Calculated properties

Within r2SCAN+rVV10, CeHBr2 (space group P63/mmc) is found to have a volume of 25 Å³ per atom. Within r²SCAN, ZrPd15Sn4 (space group P4/mmm) is found to have a volume of 16 Å³ per atom. Within AM05, CoIn2 (space group Fm-3m) is found to have a volume of 19 Å³ per atom. Measurements on CoIn2 (Fddd) find a volume of 18.46 Å³/atom (diffraction). CoSb(PO4)2 (space group P-1) was studied in r2SCAN+U, where its volume equals 12 Å³ per atom. Ca2Mn12P7 (space group P-6) was studied in r²SCAN, where its volume equals 14 Å³ per atom. Within LAK, HfPd2Mg (space group P63/mmc) is found to have a volume of 18 Å³ per atom. Within rev-vdW-DF2, Ge2Te3 (space group P-3m1) is found to have a volume of 28 Å³ per atom. BC8 Si (ε_[110] = -3%, uniaxial) was studied in GGA-PBEsol, where its volume equals 18 Å³ per atom. Experimentally, unstrained Si (Ia-3) has a volume of 18.26 Å³/atom (diffraction).